Simulation summary

When CuHg(SeO3)2 (P21/c) is calculated with vdW-DF3-opt2, the length of lattice vector a is 7.632 Å, the b-axis length is 10.438 Å, the c lattice constant is 7.390 Å and the interaxial angle β is 94.32 °.

We ran DFT-r2SCAN on FeNb8 (Fmmm) and found that its length of lattice vector a is 4.575 Å, its b-axis length is 9.791 Å, its c lattice constant is 13.74 Å, its crystal density is 8.625 g/cm3, its average nearest-neighbour interatomic distance is 2.740 Å and its minimum first-shell coordination distance d_min of Fe is 2.741 Å.

When Se_Sb in Al2GaP2Sb (Imm2) (1 in 5) is calculated with DFT-r2SCAN, the length of lattice vector a is 3.991 Å, the b-axis length is 3.995 Å, the c lattice constant is 17.11 Å, the doped-site bond distance d_avg, averaged over the 4 nearest neighbours is 2.545 Å and the ΔV/V (per-atom volumes) is -1.547 %.

We ran DFT-r2SCAN on Tl6Ni (P4/mmm) (remark: doubtful: the k-mesh, or the interpolation on it, may be too coarse) and found that its length of lattice vector a is 4.635 Å and its c lattice constant is 8.716 Å.

When GaPd2 (Pnma) is calculated with r²SCAN-L, the length of lattice vector a is 5.604 Å, the b-axis length is 4.082 Å and the c lattice constant is 7.847 Å. In the lab, it shows a = 5.483, b = 4.056, c = 7.786 Å (295 K, diffraction, on the paper's own axes).

When Ru_Al in rhombohedral perovskite AlLaO3 (12.5% Ru) is calculated with DFT-r2SCAN, the length of lattice vector a is 5.420 Å, the c lattice constant is 13.13 Å, the doped-site bond distance d_avg, averaged over the 6 nearest neighbours is 2.019 Å and the ΔV/V (per-atom volumes) is 2.100 %.

We ran DFT-r2SCAN on CoTa2 (I4/mcm) (-2% biaxial strain in the (110) plane) and found that its length of lattice vector a is 6.089 Å, its c lattice constant is 4.866 Å, its crystal density is 15.51 g/cm3, its average nearest-neighbour interatomic distance is 2.537 Å, its minimum first-shell coordination distance d_min of Co is 2.433 Å and its longest center-to-vertex distance in the Co coordination polyhedron is 2.620 Å. When unstrained CoTa2 (I4/mcm) is measured, a = 6.116, c = 4.969 Å (diffraction).

When Re_Nb in NbInO4 (P2/c) (1 in 4) is calculated with DFT-HSE06, the length of lattice vector a is 4.833 Å, the b-axis length is 5.759 Å, the c lattice constant is 5.171 Å, the doped-site bond distance d_avg, averaged over the 6 nearest neighbours is 1.965 Å and the ΔV/V (per-atom volumes) is -0.170 %.

When ordered RhCoHgAl0.75Ga0.25 (P-43m) is calculated with DFT-PBEsol, the length of lattice vector a is 6.105 Å, the crystal density is 11.68 g/cm3, the average nearest-neighbour interatomic distance is 2.640 Å, the minimum first-shell coordination distance d_min of Rh is 2.642 Å and the longest center-to-vertex distance in the Rh coordination polyhedron is 2.645 Å.

We ran DFT-r2SCAN on Mg4Ag3Ga (P4/mmm) and found that its length of lattice vector a is 3.298 Å and its c lattice constant is 13.36 Å.

When WCoBa2O6 (Fm-3m) is calculated with r²SCANh, the length of lattice vector a is 8.097 Å. When it is measured, a = 8.106 Å (cubic double perovskite, rock-salt ordered, 300 K, neutron powder diffraction).

When Bi4GeTe7 (P-3m1) is calculated with DFT-PBEsol, the length of lattice vector a is 4.341 Å and the c lattice constant is 23.679 Å. In experiments on it, a = 4.351 Å (trigonal).